{"compound": "Zr2V2C3", "space_group": "C2/m", "system": "(101) surface", "method": "r2SCAN", "WF [eV]": 3.70}
{"compound": "ZrW2O8", "space_group": "Pmn21", "method": "r2SCAN", "remark": "without LO-TO splitting", "highest optical phonon frequency at Γ [cm-1]": 1037, "lab value": "ZrW2O8 (P213): highest zone-centre phonon 1030 cm⁻¹ (powder, 298 K, Raman)"}
{"compound": "Sr4BiO7", "space_group": "#4", "method": "r2SCAN", "CBM effective mass [m_e]": 9.30}
{"compound": "thortveitite-type Sc2Ge2O7", "space_group": "C2/m", "system": "Lu substituting for Sc, 1 in 8", "method": "HSE06", "unit-cell parameter a [angstrom]": 6.580, "b lattice parameter [angstrom]": 8.729, "c-axis length [angstrom]": 4.915, "mean dopant-site bond length (CN = 6) [angstrom]": 2.258, "relative variation of the volume per atom [%]": 0.638}
{"compound": "Zn2Sn2Sb3P(001)", "space_group": "#5", "system": "outermost layer half a plane of Sb, subsurface Zn, from the bulk band edges", "method": "HSE06", "conduction band minimum below the vacuum level [eV]": 4.02}
{"compound": "Ba2Zn3", "space_group": "#71", "method": "r2SCAN", "color coordinate L*": 80, "a*": 1, "b*": 13, "chroma (C*ab)": 13}
{"compound": "CaLa2Ni2", "space_group": "#65", "method": "r2SCAN", "shear modulus [GPa]": 12.4, "modulus of elasticity [GPa]": 33.5, "Poisson's ratio": 0.35, "density [g/cm^3]": 5.41, "inverse volume compressibility [GPa]": 36.0, "universal anisotropy index (5G_V/GR + KV/KR − 6)": 1.0}
{"compound": "Fe15GaAl4", "space_group": "P4/mmm", "method": "r2SCAN", "principal component of the electric field gradient at the gallium site [×10²¹ V/m²]": 0.47, "asymmetry parameter η of the Ga EFG tensor": 0.00, "unsigned quadrupole coupling constant (QCC) of Ga [MHz]": 1.93, "highest zero-field quadrupole resonance frequency of the Ga nuclei [MHz]": 0.963}